Task: estimate the r2SCAN+D3(BJ) result for SO$_{3}$ (sulfur trioxide) (P2$_{1}$/c, monoclinic) (biaxial ε$_{∥}$ = +1.5%, (001) plane).
Answer: theoretical minimum direct energy gap 6.215 eV

Task: estimate the HSE06 result for MgZn$_{5}$O$_{6}$ (P-3m1, trigonal) (ε_[0001] = -0.5%, uniaxial).
Answer: theoretical minimum direct energy gap 3.166 eV

Task: estimate the HSE06+D3 result for C$_{6}$H$_{6}$Se$_{4}$ (P2$_{1}$, monoclinic) (P = 1.5 GPa).
Answer: theoretical minimum direct energy gap 1.594 eV

Q: What does r2SCAN+D3(BJ)-ATM give for SrSO (Imm2, orthorhombic)?
A: The theoretical minimum direct energy gap is 2.124 eV.

Q: What does GW (G0W0 from PBE) give for RbIO$_{3}$ (rubidium iodate) (R3m, rhombohedral) (keeping the CsIO$_{3}$ lattice)?
A: The theoretical minimum direct energy gap is 5.305 eV.
In experiments on unstrained RbIO3 (R3m), the band gap is 4.0 eV (powder).

Q: What does HSE06 give for ZnGa$_{2}$SnN$_{4}$ (Pmm2, orthorhombic)?
A: The theoretical minimum direct energy gap is 1.128 eV.

Q: What does DD-RSH-CAM give for monoclinic Ga2SSeTe (Cm)?
A: The theoretical minimum direct energy gap is 1.791 eV.

Task: estimate the optB88-vdW result for Cs$_{2}$Ag$_{2}$ZrSe$_{4}$ (C222, orthorhombic).
Answer: theoretical minimum direct energy gap 2.193 eV

Task: estimate the HSE06 result for InBN$_{2}$ (P-4m2, tetragonal).
Answer: theoretical minimum direct energy gap 1.989 eV

Task: estimate the HSE06 result for CdZn$_{2}$SeTe$_{2}$ (P2, monoclinic) (ε_[010] = -1.2%, uniaxial).
Answer: theoretical minimum direct energy gap 1.083 eV, strain energy 0.760 meV/atom and axial stress under uniaxial loading (tensile positive) -0.775 GPa

Q: What does HISS give for Rb2CaThO4 (P2/m) (+2.4% biaxial strain in the (010) plane)?
A: The theoretical minimum direct energy gap is 5.261 eV.

Task: estimate the r2SCAN+D3(BJ)-ATM result for ZnAl$_{4}$Sb$_{4}$S (R3m, rhombohedral) (+1.12% shear, axes [0001] and [1-100]).
Answer: theoretical minimum direct energy gap 0.715 eV

Task: estimate the HSE06 result for Cd2SSe (I-42d).
Answer: theoretical minimum direct energy gap 1.753 eV

Task: estimate the PBEsol result for YAgO$_{2}$ (P2/m, monoclinic).
Answer: theoretical minimum direct energy gap 1.379 eV

Q: What does HSE12s give for BaSeSO$_{6}$ (R3, rhombohedral) (biaxial ε$_{∥}$ = +1.6%, (0001) plane)?
A: The theoretical minimum direct energy gap is 5.821 eV.

Q: What does WC give for Na$_{3}$Ag$_{3}$Sb$_{2}$ (R-3m, rhombohedral)?
A: The theoretical minimum direct energy gap is 0.519 eV.